Formula & Symmetry & Case & Theory & Remark & Result & lab value \\
\hline
Pu3ScTl4S8 & No. 166 & - & r2SCAN+rVV10 & - & max. atomic-sphere spin moment m_s 4.70 μ_B & - \\
Pt3La4Te & No. 194 & - & DFT-r2SCAN & - & mean Bader effective charge Q_B of La 1.57 e; mean Bader effective charge Q_B of Pt -1.67 e; mean Bader effective charge Q_B of Te -1.27 e & - \\
Ru-Al compound RuAl$_{2}$ & #139 & Bi substituting for Al, 1 in 18 & DFT-HSE06 & doubtful: a hybrid seldom loses a moment, so this one has probably kept a false state from its start & theoretical maximum gap around the Fermi energy 0.378 eV; theoretical ε(lowest unoccupied) − ε(highest occupied) 0.000 eV; net spin magnetisation per cell 0.000 μ_B; max. atomic spin moment m_s 0.000 μ_B & undoped RuAl2 (Fddd): band gap = 0.3 eV (polycrystal, 95% dense, Arrhenius fit of resistivity above 500 K) \\
RbYCuSe3 & P21/m & - & r2SCAN+rVV10 & - & average Bader volume of Rb 27.5 Å^3; average Bader volume of Y 14.9 Å^3; average Bader volume of Cu 13.8 Å^3; average Bader volume of Se 35.9 Å^3 & - \\
Pd4Cu3Bi & P4/mmm & - & DFT-r2SCAN & - & interband ε_2 at 3 eV 11; interband ε_2 at 5 eV 6.1 & - \\
V8Ti3Zr & No. 8 & - & DFT-r2SCAN & - & mass per unit volume 5.72 g/cm³ & - \\
CrNa3H6 & No. 148 & - & PET-OMat-S (machine-learned potential) & - & lowest zone-centre optic mode frequency (negative when imaginary) 75.45 1/cm & - \\
WV4B2P2 & No. 64 & - & DFT-PBEsol & - & bulk elastic modulus 238 GPa & - \\
ZnCd3S2Te2 & No. 160 & - & optB86b-vdW & doubtful: the gap is so narrow that the bands may be crossed or inverted & theoretical smallest direct gap 0.025 eV & - \\
ErNaSe2 & No. 166 & - & DFT-r2SCAN & - & √⟨u²⟩ per Cartesian component for Na at 0 K 0.073 Å; √⟨u²⟩ per Cartesian component for Er at 0 K 0.035 Å; √⟨u²⟩ per Cartesian component for Se at 0 K 0.042 Å & - \\
CdAl5 & No. 51 & - & PET-OMat-S (machine-learned potential) & - & lowest zone-centre optic mode frequency (negative when imaginary) -25.54 1/cm & - \\
Ca2LaCBi & No. 123 & - & r2SCAN+rVV10 & - & main component V_zz of the EFG tensor at Ca -9.88 ×10²¹ V/m²; Ca quadrupolar asymmetry parameter η_Q 0.06; magnitude of C_Q(Ca) 9.75 MHz; highest Ca NQR frequency 2.09 MHz; main component V_zz of the EFG tensor at La -33.8 ×10²¹ V/m²; La quadrupolar asymmetry parameter η_Q 0.00 & - \\
strontium monotelluride & No. 194 & at a pressure of 4.5 GPa & PET-MAD-S 1.6 (machine-learned potential) & - & lowest zone-centre optic mode frequency (negative when imaginary) 95.69 1/cm & - \\
Zn2AgCu (102) surface & No. 123 & terminated by Zn over CuAg & DFT-r2SCAN & - & surface energy γ 1.14 J/m² & - \\
GaZn2O2N & No. 36 & - & DFT-r2SCAN & - & hole effective mass along [010] 1.4 m0; effective hole mass along the crystallographic c axis 2.0 m0; m_h* (∥ a) 2.7 m0 & - \\
cubic Laves phase Co2Zr & - & - & MS2 & - & volume 13.8 Å^3/atom & volume = 13.89 Å³/atom (diffraction) \\
GaScMnS4 & No. 62 & 600 K & DFT-r2SCAN & - & lattice heat conductivity 1.7 W/m-K; lattice contribution to thermal conductivity in the isotopically pure limit 1.7 W/m-K; lattice thermal conductivity including grain-boundary scattering (100 nm grains) 1.3 W/m-K; lattice component of thermal diffusivity 0.84 mm²/s; heat capacity at constant volume (C_v) 1.96 MJ/(m³ K); heat-capacity-weighted anharmonic linewidth (% of frequency) 5.9 & - \\
CuZn3Au12 & No. 229 & - & DFT-r2SCAN & - & volume 16.6 Å^3/atom & - \\
baddeleyite-type scandium oxide fluoride & - & p-type carriers & r2SCAN + SOC & - & maximum PF/τ at 300 K 44 ×10¹⁰ W/(m K² s); maximum PF/τ at 600 K 78 ×10¹⁰ W/(m K² s); maximum PF/τ at 900 K 88 ×10¹⁰ W/(m K² s) & - \\
Zn5TeSe4 & No. 119 & V_Se, Wyckoff position 4f (0, 0.5, 0.65) & r2SCAN with HSE06 band edges & further charges may be stable & charge-state transition level (2+/0) referenced to the VBM 1.06 eV; charge-state transition level (2+/0) under the CBM 1.01 eV & - \\
fcc Co(111) grown on cubic SrMg(110), coincidence cell 3 & - & - & r2SCAN+rVV10 & - & ideal work of separation 2.42 J/m²; shortest nearest-neighbour distance across the interface 2.59 Å; ΔΦ (Co relative to SrMg) 2.41 eV & - \\
InMnTlCl4 & No. 11 & - & r2SCAN+U+rVV10 & - & formation energy relative to the convex hull 76 meV atom⁻¹; mass per unit volume 4.28 g/cm³; ΔE_f with SOC -1.224 eV/atom & - \\
Y6MoO12 & R-3 & N on O's site, site 18f at 0.04 0.18 0.89 & DFT-HSE06 & - & charge-state transition level (3+/2+) referenced to the VBM 1.48 eV; charge-state transition level (3+/2+) under the CBM 2.37 eV & - \\
GeS2 & Fdd2 & Te substituting for Ge (site 2 of 2), 1 in 12 & DFT-PBEsol & - & substitution energy 2.01 eV & - \\